First-principles data

## Sc₂MgRh₄Ga [No. 123]
r²SCAN results
ω_p: 4.4 eV
rms Fermi velocity √⟨v_F²⟩: 0.61 ×10⁶ m/s
logarithmic average phonon frequency ω_log: 18 meV
ħω̄_2: 22 meV
EPC constant λ × second moment of the phonon energy ⟨ω²⟩: 62 meV²
λ-weighted median phonon energy: 18 meV

## ScRhIrSi₂ [No. 119]
PBEsol with spin–orbit coupling results
ħω_p,a: 3.8 eV
ω_p (E ∥ c): 5.3 eV

## WAl₁₂ [No. 204]
r²SCAN results
ω_p: 3.7 eV
rms Fermi velocity √⟨v_F²⟩: 0.59 ×10⁶ m/s
logarithmic average phonon frequency ω_log: 25 meV
ħω̄_2: 30 meV
EPC constant λ × second moment of the phonon energy ⟨ω²⟩: 260 meV²
λ-weighted median phonon energy: 28 meV

## NiCu₃ [No. 139]
r²SCAN results
ω_p: 6.2 eV
rms Fermi velocity √⟨v_F²⟩: 0.63 ×10⁶ m/s
logarithmic average phonon frequency ω_log: 20 meV
ħω̄_2: 23 meV
EPC constant λ × second moment of the phonon energy ⟨ω²⟩: 43 meV²
λ-weighted median phonon energy: 22 meV

## MnFeNi6 [P4/mmm]
PBEsol results
majority-spin plasma energy: 4.8 eV
majority-spin density of states at the Fermi level: 0.21 per eV per atom
λ (majority spin): 0.076
majority-spin transport electron-phonon coupling constant: 0.073
spin-resolved plasma frequency (minority channel): 2.6 eV
density of states at the Fermi energy in the minority spin channel: 0.53 per eV per atom

## Y₈C₃O [No. 166]
r²SCAN results
ħω_p,a: 3.1 eV
ω_p (E ∥ c): 1.6 eV

## Zr₂Nb₂Rh [No. 139]
r²SCAN results
ħω_p,a: 5.3 eV
ω_p (E ∥ c): 3.0 eV

## LaRh2B2C [I4/mmm]
r²SCAN results
ħω_p,a: 4.8 eV
ω_p (E ∥ c): 3.6 eV

## Ta₄CoP [No. 124]
r²SCAN results
ω_p: 2.0 eV
rms Fermi velocity √⟨v_F²⟩: 0.24 ×10⁶ m/s
total DOS at the Fermi level (both spins): 0.41 per eV per atom
total e–ph coupling constant: 0.38
transport e-ph coupling strength (λ_tr): 0.38
phonon energy ħω where cumulative λ_tr(ω) reaches λ_tr/2: 15 meV

## NbGe₂ [No. 180]
r²SCAN results
ω_p: 3.5 eV
rms Fermi velocity √⟨v_F²⟩: 0.36 ×10⁶ m/s
total DOS at the Fermi level (both spins): 0.57 per eV per atom
total e–ph coupling constant: 0.70
transport e-ph coupling strength (λ_tr): 0.67
phonon energy ħω where cumulative λ_tr(ω) reaches λ_tr/2: 21 meV
experiment: electron–phonon coupling constant 0.51 (single crystal, by McMillan's formula, inverted McMillan equation)

## Li₂PtIn [No. 216]
PBEsol with spin–orbit coupling results
ω_p: 6.9 eV
rms Fermi velocity √⟨v_F²⟩: 0.88 ×10⁶ m/s
total DOS at the Fermi level (both spins): 0.36 per eV per atom
total e–ph coupling constant: 0.39
transport e-ph coupling strength (λ_tr): 0.39
phonon energy ħω where cumulative λ_tr(ω) reaches λ_tr/2: 7.6 meV

## ZrIn₃ [No. 139]
r²SCAN results
ħω_p,a: 4.6 eV
ω_p (E ∥ c): 4.2 eV

## Ho₂RhSi₃ [No. 194]
r²SCAN results
ħω_p,a: 2.8 eV
ω_p (E ∥ c): 3.0 eV

## Ti₄MoIr₃ [No. 139]
PBEsol with spin–orbit coupling results
ħω_p,a: 3.9 eV
ω_p (E ∥ c): 2.7 eV

## Y₂RuIrIn [No. 44]
r²SCAN results
ħω_p,a: 3.4 eV
ħω_p,b: 3.2 eV
ω_p (E ∥ c): 3.4 eV

## Ag₃O [No. 162]
r²SCAN results
ω_p: 1.8 eV
rms Fermi velocity √⟨v_F²⟩: 0.35 ×10⁶ m/s
total DOS at the Fermi level (both spins): 0.15 per eV per atom
total e–ph coupling constant: 0.14
transport e-ph coupling strength (λ_tr): 0.17
phonon energy ħω where cumulative λ_tr(ω) reaches λ_tr/2: 14 meV

## ordered Hf₀.₂₅Ti₀.₇₅N [No. 221]
PBEsol with spin–orbit coupling results
ω_p: 7.7 eV
rms Fermi velocity √⟨v_F²⟩: 0.74 ×10⁶ m/s
total DOS at the Fermi level (both spins): 0.41 per eV per atom
total e–ph coupling constant: 0.75
transport e-ph coupling strength (λ_tr): 1.02
phonon energy ħω where cumulative λ_tr(ω) reaches λ_tr/2: 26 meV

## CuGeAsTe [No. 160]
PBEsol with spin–orbit coupling results
ħω_p,a: 2.8 eV
ω_p (E ∥ c): 2.5 eV

## LaIn₂Ge [No. 99]
r²SCAN results
ω_p: 3.7 eV
rms Fermi velocity √⟨v_F²⟩: 0.68 ×10⁶ m/s
total DOS at the Fermi level (both spins): 0.30 per eV per atom
total e–ph coupling constant: 0.35
transport e-ph coupling strength (λ_tr): 0.34
phonon energy ħω where cumulative λ_tr(ω) reaches λ_tr/2: 12 meV

## WCoP2 [P63/mmc]
PBEsol with spin–orbit coupling results
ω_p: 4.4 eV
rms Fermi velocity √⟨v_F²⟩: 0.45 ×10⁶ m/s
total DOS at the Fermi level (both spins): 0.48 per eV per atom
total e–ph coupling constant: 0.45
transport e-ph coupling strength (λ_tr): 0.48
phonon energy ħω where cumulative λ_tr(ω) reaches λ_tr/2: 17 meV

## Fe₁₅Ni [No. 221]
PBEsol results
majority-spin plasma energy: 3.7 eV
majority-spin density of states at the Fermi level: 0.72 per eV per atom
λ (majority spin): 0.34
majority-spin transport electron-phonon coupling constant: 0.34
spin-resolved plasma frequency (minority channel): 2.6 eV
density of states at the Fermi energy in the minority spin channel: 0.47 per eV per atom

## Ca₃Ni₇Zn₂ [No. 166]
r²SCAN results
ħω_p,a: 2.8 eV
ω_p (E ∥ c): 2.5 eV

## B2 LaMg [No. 221]
r²SCAN results
ω_p: 3.6 eV
rms Fermi velocity √⟨v_F²⟩: 0.37 ×10⁶ m/s
logarithmic average phonon frequency ω_log: 9.4 meV
ħω̄_2: 13 meV
EPC constant λ × second moment of the phonon energy ⟨ω²⟩: 110 meV²
λ-weighted median phonon energy: 8.4 meV

## CaCu₂Si₂ [No. 139]
r²SCAN results
ω_p: 6.0 eV
rms Fermi velocity √⟨v_F²⟩: 0.87 ×10⁶ m/s
total DOS at the Fermi level (both spins): 0.29 per eV per atom
total e–ph coupling constant: 0.27
transport e-ph coupling strength (λ_tr): 0.28
phonon energy ħω where cumulative λ_tr(ω) reaches λ_tr/2: 19 meV